Mg2ZnCl6 (Cm) / a hybrid's calculation of manganese's light (HSE06 ΔSCF on r²SCAN+U's structure, scaled to measurement) / Mn²⁺ emission energy 1.86 eV